NiPtSi (P3m1), +3.6% [1$\bar{1}$00] uniaxial strain by r²SCAN => room-temperature resistivity 11 uOhm cm [expt.: unstrained NiPtSi (P-62m): resistivity = 273 μΩ cm (polycrystal, 300 K, four-probe)]
Sn$_6$Mn$_6$Tm (P6/mmm) by r²SCAN => total magnetic moment without the 4f contribution 0.00 μB per formula unit
Zn3AsICl2 (Pm) by r²SCAN+rVV10 => V$_{zz}$ at the As nucleus -3.99 ×10²¹ V/m², EFG asymmetry parameter η at the As site 0.74, modulus of the arsenic nuclear quadrupole coupling e²Qq/h 30.0 MHz, highest nuclear quadrupole resonance frequency of arsenic 16.3 MHz, V$_{zz}$ at the I nucleus -22.2 ×10²¹ V/m², EFG asymmetry parameter η at the I site 0.13
cubic perovskite MoBaO$_3$ by r²SCAN => largest local moment 0.82 Bohr magnetons, saturation magnetisation μ_0M_s 0.00 T, absolute DOS spin polarization at E$_F$ 0.00 %, FM stabilisation energy against the most favourable competing order -112 meV per magnetic atom